DFT (r2SCAN) run on β-tripotassium hexafluoroaluminate finished: computed Eg^dir = 7.60 eV
hybrid DFT (HSE06) run on AuO in P2_1/c finished: computed Eg^dir = 1.34 eV, computed Eg^SOC = 0.94 eV, computed lowest direct bandgap including spin-orbit interaction = 1.28 eV
hybrid DFT (HSE06) run on K2MgBr3F in Immm finished: computed Eg^dir = 5.34 eV, computed Eg^SOC = 5.30 eV
DFT (r2SCAN) run on Rb5CuO2(CO3) in Pmm2 finished: computed Eg^dir = 1.08 eV
hybrid DFT (HSE06) run on YNbPt2Sn2 in Pmn21 finished: computed Eg^dir = 1.25 eV, computed Eg^SOC = 0.93 eV, computed lowest direct bandgap including spin-orbit interaction = 1.16 eV
GW (G0W0@r2SCAN) run on gamma-tritin tetranitride finished: computed Eg^dir = 1.58 eV, spectral weight of the quasiparticle peak at the VBM = 0.76, QP weight at the CBM = 0.81, computed Eg^SOC = 1.58 eV, computed lowest direct bandgap including spin-orbit interaction = 1.58 eV; vs experimental value: band gap 1.6 eV (powder, soft X-ray absorption and emission spectroscopy), band gap 1.6 eV (γ, spinel, direct, approximate)
hybrid DFT (HSE06) run on Ac3O4I in P4/mmm finished: computed Eg^dir = 4.09 eV, computed Eg^SOC = 3.81 eV, computed lowest direct bandgap including spin-orbit interaction = 3.94 eV
hybrid DFT (HSE06) run on CsVI3 in P6_3/mmc finished: computed Eg^dir = 3.77 eV, computed Eg^SOC = 3.64 eV
r2SCAN+rVV10 run on Fe2PdS4 in P2_1/c finished: computed Eg^dir = 0.52 eV
GW (G0W0@r2SCAN) run on HgCdO2 in C2/m finished: computed Eg^dir = 2.03 eV, spectral weight of the quasiparticle peak at the VBM = 0.74, QP weight at the CBM = 0.81, computed Eg^SOC = 2.05 eV, computed lowest direct bandgap including spin-orbit interaction = 2.08 eV
hybrid DFT (HSE06) run on MnCr2Se4 in Fd-3m finished: computed Eg^dir = 1.74 eV
hybrid DFT (HSE06) run on Na2ScPuS4 in P2/m finished: computed Eg^dir = 2.21 eV
hybrid DFT (HSE06) run on Ge4Se3S in Pmn2_1 finished: computed Eg^dir = 1.08 eV, density ρ = 5.09 g/cc, signed distance to the hull of all other phases (positive above) = 102 meV per atom
hybrid DFT (HSE06) run on AcSF in P4/nmm finished: computed Eg^dir = 2.92 eV, computed Eg^SOC = 2.79 eV, computed lowest direct bandgap including spin-orbit interaction = 2.79 eV
hybrid DFT (HSE06) run on Ba2PdHfO6 in Fm-3m finished: computed Eg^dir = 2.89 eV, computed Eg^SOC = 2.85 eV, computed lowest direct bandgap including spin-orbit interaction = 2.85 eV
hybrid DFT (HSE06) run on C18H12Br2 in P2_1/c finished: computed Eg^dir = 2.12 eV, computed Eg^SOC = 2.11 eV
hybrid DFT (HSE06) run on Rb5Zr2F13 in C2/m finished: computed Eg^dir = 8.49 eV, computed Eg^SOC = 8.44 eV
hybrid DFT (HSE06) run on RbK2Tb(PO4)2 in P-3m1 (remark: 4f levels left out) finished: computed Eg^dir = 6.80 eV
hybrid DFT (HSE06) run on LaAgTe2 in Amm2 finished: computed Eg^dir = 1.14 eV, computed Eg^SOC = 0.55 eV, computed lowest direct bandgap including spin-orbit interaction = 1.06 eV
hybrid DFT (HSE06) run on NH4Fe(SO4)2 in R3 finished: computed Eg^dir = 3.74 eV
hybrid DFT (HSE06) run on Sr5GeSb2 in Pnma finished: computed Eg^dir = 0.86 eV
hybrid DFT (HSE06) run on GaAlSb2 in P-4m2 finished: computed Eg^dir = 1.22 eV, computed Eg^SOC = 0.84 eV
hybrid DFT (HSE06) run on xanthiosite (trinickel bis(arsenate)) in P2_1/c finished: computed Eg^dir = 4.33 eV
hybrid DFT (HSE06) run on RbTl2WCl8 in P2/m finished: computed Eg^dir = 1.32 eV